Computed values

CaZn2N2 (P-3m1) by LAK -> calculated min. direct gap 1.28 eV [expt.: band gap = 1.9 eV (crystalline CaZn2N2, powder, 300 K, optical absorption)]
cesium lithium nickel fluoride Cs2LiNiF6 (C2/m) by DFT-HSE06 -> calculated min. direct gap 3.03 eV
PuAgRbSe2S (P21/m) by DFT-HSE06 -> calculated min. direct gap 0.73 eV
CaCN2 (R-3m) by DFT-HSE06 -> calculated min. direct gap 5.59 eV, mass density 2.28 g/cm^3, energy above the lowest-energy combination of other phases -430 meV/atom [expt.: density = 2.29 g/cm³ (trigonal, 293 K)]
C16H17N5O2 (Cc) by DFT-HSE06 -> calculated min. direct gap 3.71 eV, calculated SOC-corrected band gap 3.68 eV
alpha-PbO2 (Pbcn) by DFT-HSE06 -> calculated min. direct gap 0.20 eV, calculated SOC-corrected band gap 0.22 eV, calculated direct band gap with SOC 0.22 eV [expt.: PbO2 (β, P42/mnm): optical gap = 1.7 eV]
KIO2Cl2 (Cmcm) by DFT-HSE06 -> calculated min. direct gap 4.58 eV, calculated SOC-corrected band gap 4.46 eV, calculated direct band gap with SOC 4.52 eV
PdGeS3 (C2/m) by DFT-HSE06 -> calculated min. direct gap 2.53 eV, calculated SOC-corrected band gap 2.21 eV
rubidium uranium iodide RbUI4 (C2/m) by DFT-HSE06 -> calculated min. direct gap 2.12 eV
KAlVF6 (Imma) by DFT-HSE06 -> calculated min. direct gap 3.54 eV
Ba4P2O (I4/mmm) by DFT-HSE06 -> calculated min. direct gap 1.28 eV, calculated SOC-corrected band gap 1.26 eV
Ba2La2CoTe2O12 (R-3) by GW (G₀W₀@r2SCAN) -> calculated min. direct gap 3.56 eV, calculated SOC-corrected band gap 3.55 eV, Z factor at the valence band edge 0.70, spectral weight of the quasiparticle peak at the CBM 0.81